{"compound": "orthorhombic samarium dioxymonocarbonate", "space_group": "Pbcn", "method": "r2SCAN", "volume [Å3/atom]": 13.1}
{"compound": "triclinic C4H15N5O5S", "space_group": "P-1", "method": "r²SCAN+rVV10", "volume [Å3/atom]": 8.3, "observed": "volume 8.98 Å³/atom (293 K, diffraction)"}
{"compound": "triclinic PdSe2Br6", "space_group": "P-1", "method": "rVV10", "volume [Å3/atom]": 30.6}
{"compound": "Cd3MnTe4", "space_group": "R3m", "method": "r2SCAN", "volume [Å3/atom]": 34.5}
{"compound": "triclinic Pd4AlGaS6", "space_group": "P1", "method": "PET-MAD-S 1.6 (machine-learned potential)", "volume [Å3/atom]": 19.1}
{"compound": "MoPd2", "space_group": "Cmcm", "method": "EAM (force field)", "volume [Å3/atom]": 15.9}
{"compound": "cubic Cs2KBiF6", "space_group": "Fm-3m", "method": "r2SCAN", "volume [Å3/atom]": 22.1, "observed": "volume 21.83 Å³/atom (diffraction)"}
{"compound": "orthorhombic PtPd3Ni2Si3", "space_group": "Amm2", "system": "under biaxial strain of -0.75% in the (001) plane", "method": "PET-OMat-S (machine-learned potential)", "volume [Å3/atom]": 13.4}